DFT results

cubic HfZrMnIr intermetallic [F-43m, no. 216] by r2SCAN => density of states at the Fermi energy including spin-orbit interaction 0.19 per eV per atom, E_coh (SOC) 5.86 eV atom⁻¹
monoclinic Ag5In2Ga4 intermetallic [C2/m, no. 12] by r2SCAN => Ga 4s orbital occupancy per atom 1.3, gallium 4s band centre (filled states only, Fermi level at zero) -6.16 eV, Ga 4p orbital occupancy per atom 2.2, gallium 4p band centre (filled states only, Fermi level at zero) -3.46 eV
tetragonal Rh5Pt4 intermetallic [I4/mmm, no. 139] by r2SCAN => heat of formation -0.02 eV atom⁻¹
monoclinic ClInS4Sb2 [C2/m, no. 12] by r²SCAN+rVV10 => volume per atom 24.3 Å³ per atom; vs lab value: volume = 24.32 Å³/atom (293 K, diffraction)
zincblende gallium arsenide, complex formed by Cu replacing Ga and a Ga antisite on the As site (Cu_Ga–Ga_As) by r2SCAN (remark: Cu_Ga–Ga_As(+2) can rearrange into a lower defect; Cu_Ga–Ga_As can rearrange into a lower defect) => metastable (2+/1+) level relative to the valence band maximum 0.19 eV
tetragonal barium lanthanum zinc oxide BaLa2ZnO5 [I4/mcm, no. 140] by r2SCAN => low-frequency dielectric constant 31.0; vs lab value: static permittivity = 20.3 (ceramic, microwave frequency)
monoclinic Ca3Lu2Mo3O20Ta2 [C2/c, no. 15] by HSE06 => theoretical bandgap 4.80 eV
monoclinic CdPS4Tl [P2_1/m, no. 11] by r²SCAN+rVV10 => splitting of the top two valence bands 0.11 eV
monoclinic rubidium barium tantalum selenide RbBaTaSe4 [P2_1/m, no. 11] by r²SCAN+rVV10 => magnitude of CQ(Ba) 31.9 MHz, highest Ba NQR frequency 18.1 MHz, Vzz(Ta) -8.49 ×10²¹ V/m², asymmetry parameter of the electric field gradient at Ta 0.36, magnitude of CQ(Ta) 651 MHz, highest Ta NQR frequency 138 MHz
tetragonal GeP2Sr [P4_12_12, no. 92] by r²SCANh => theoretical bandgap 1.71 eV
hexagonal zirconium germanide Zr5Ge3 [P6_3/mcm, no. 193] by r2SCAN => heat of formation -0.87 eV atom⁻¹
Mg3Ni2In [Fd-3m] by r2SCAN => Ni 3d orbital occupancy per atom 9.0, nickel 3d band centre (filled states only, Fermi level at zero) -1.54 eV, In 5s orbital occupancy per atom 1.5, indium 5s band centre (filled states only, Fermi level at zero) -6.26 eV, In 5p orbital occupancy per atom 3.0, indium 5p band centre (filled states only, Fermi level at zero) -3.31 eV
monoclinic Ni5Rh4Cu intermetallic [C2/m, no. 12] by r2SCAN => shortest Ni–Rh bond length 2.52 angstrom, first-neighbor distance r(Ni–Ni) 2.53 angstrom, shortest Rh–Cu bond length 2.57 angstrom
C2H6Ag2N12 [C2/c] by r²SCAN with spin–orbit coupling (remark: The undoped crystal's own electrons and holes change the coefficient by 10 μV/K or more up to 10¹⁸ per cm³ at 600 K and up to 10¹⁹ at 900 K, and the second set's often at heavier doping and lower temperature too. Those values hang on the gap, and on giving electrons and holes the same relaxation time. r2SCAN usually makes a gap too narrow. HSE06 gives these bands a gap of 1.70 eV) => intrinsic thermopower along the second most conductive direction at 600 K 388 μV K⁻¹, intrinsic thermopower along the second most conductive direction at 900 K 320 μV K⁻¹, undoped Seebeck coefficient along the third-best conducting direction at 600 K 713 μV K⁻¹, undoped Seebeck coefficient along the third-best conducting direction at 900 K 496 μV K⁻¹
monoclinic rubidium sodium hafnium telluride RbNaHfTe3 [C2/c, no. 15] by r²SCAN+rVV10 => occupied Te 5p band center relative to the valence band maximum -1.95 eV
Cs4Sn4Br5Cl7 [Pm] by r2SCAN => D_calc 3.954 g cm⁻³, mean nearest-neighbor separation 2.902 angstrom, lattice parameter along the a axis 9.329 angstrom, unit-cell edge length b 4.385 angstrom, unit-cell parameter c 16.98 angstrom, lattice parameter β (conventional cell) 90.04 °
α-Al4C4Si, N replacing C (N_C), 2b site (1/3, 2/3, 0.98) by HSE06 (remark: further charges may be stable) => (1+/0) level relative to the valence band maximum 1.91 eV, (1+/0) level's depth below the conduction band minimum 0.02 eV
film of bcc Mo(100) on tetragonal WB(001) by r²SCAN+rVV10 => work of separation per unit area 5.60 J/m^2, shortest interatomic distance across the interface 2.36 angstrom, contact potential Vc -0.750 eV
tetragonal ScZrRuGa intermetallic [P4mm, no. 99], Ru-99 Moessbauer spectrometry by r2SCAN => Ru isomer shift δ (vs. Ru metal) -0.04 mm/s, e²qQ for Ru 0.21 mm/s, Vzz(Ru) 2.75 ×10²¹ V/m², asymmetry parameter of the electric field gradient at Ru 0.00
θ-alumina [C2/m, no. 12], As replacing O (As_O) (site 1 of 3), site fraction 1/36 by BLYP => theoretical maximum gap around the Fermi energy 2.565 eV, theoretical occupied-unoccupied gap 0.414 eV; vs lab value: undoped Al2O3 (θ, C2/m): band gap = 7.4 eV
orthorhombic Cl3Hg2KO3S [Cmc2_1, no. 36] by r²SCAN+rVV10 shifted to the HSE06 gap => refractive index in the long-wavelength limit 1.90, clamped-ion dielectric permittivity ε(∞) 3.59, index of refraction n for 589 nm light 1.95, birefringence in the long-wavelength limit 0.206, birefringence value (Δn) at λ = 589 nm 0.248, Abbe's number 24
VSbO5 [C2/c] by r2SCAN => heat of formation -1.98 eV atom⁻¹
monoclinic FMnNbO3 [P2_1/m, no. 11] by r²SCAN+U => average manganese spin moment with its induced spin polarisation included 5 μB
orthorhombic strontium niobium oxynitride [Ima2, no. 46] by r2SCAN => splitting of the top two valence bands 0.34 eV